RbLaCr2O8 in P4/nnc, No. 126 was studied in r2SCAN, where its Cr 3d electron count per atom (filled states) equals 3.9, its centroid of the occupied Cr 3d PDOS (E_VBM = 0) equals -3.64 eV, its O 2p electron count per atom (filled states) equals 4.7 and its centroid of the occupied O 2p PDOS (E_VBM = 0) equals -2.01 eV. Within r2SCAN, Ti2Ta2C3 in C2/m is found to have a G of 148 GPa, a tensile modulus of 367 GPa, a Poisson coefficient of 0.24, a ρ of 9.73 g/cm³, a bulk modulus of 232 GPa and a universal elastic anisotropy (A_U) of 0.30. a β-Ga2O3/β-Al1.5In0.5O3 heterostructure on β-Al1.25In0.5Ga0.25O3(−201) was studied in a dielectric-dependent hybrid with spin–orbit coupling, where its conduction band discontinuity ΔE_c (positive if higher in the second layer) equals 1.052 eV, its computed E_g(first layer) equals 4.957 eV and its computed E_g(second layer) equals 6.095 eV. Ag2SnSb in Fm-3m, No. 225 was studied in PBEsol, where its formation energy equals 0.11 eV per atom. Within r2SCAN+rVV10, the (21-34) face of ordered SnTe0.5S0.5 in R-3m, No. 166 is found to have a surface formation energy of 0.35 J/m2. The Ni_{Mo} defect in MoO3-II in P2_1/m, No. 11 was studied in r2SCAN+rVV10 with HSE06 band edges, where its (-2/-3) level relative to the valence band maximum equals 3.12 eV and its (-2/-3) level's depth below the conduction band minimum equals 0.17 eV. Within r2SCAN with spin–orbit coupling, CuScW2O8 in P-1, No. 2 (remark: The undoped crystal's own electrons and holes change the coefficient by 10 μV/K or more up to 10¹⁹ per cm³ at 900 K, and the second set's often at heavier doping and lower temperature too. Those values, of which some even have their sign reversed, hang on the gap, and on giving electrons and holes the same relaxation time. r2SCAN usually makes a gap too narrow. HSE06 gives these bands a gap of 2.08 eV) is found to have a thermoelectric power of the undoped crystal at 600 K of -350 μV K⁻¹ and a thermoelectric power of the undoped crystal at 900 K of -285 μV K⁻¹. The Cl_{S} defect in PtS2 in R-3m, No. 166 (growth conditions giving the lowest defect formation energy) was studied in r2SCAN+rVV10 with HSE06 band edges, where its formation energy ΔE_f with the Fermi level at the center of the bandgap equals 1.22 eV. Within r2SCAN, U3N5 in C2/c, No. 15 is found to have a computed smallest direct band-gap energy E_g,dir of 0.23 eV. Within OFR2, C14 ZrAl2 in P63/mmc is found to have a formation energy of -0.58 eV per atom. Experiment gives it a formation enthalpy of -168.9 kJ/mol, or -0.5835 eV/atom (C14 Laves, MgZn2 type (hP12), 298 K, solution calorimetry in liquid Al). Within PBEsol, Pd2Au5Ag in Pbam, No. 55 is found to have a near-Fermi-level density of states (DOS, window half-width ≈ 0.4 eV) of 0.365 states/eV per atom. TaNbWRu in P4mm, No. 99 was studied in OFR2, where its formation energy equals -0.24 eV per atom.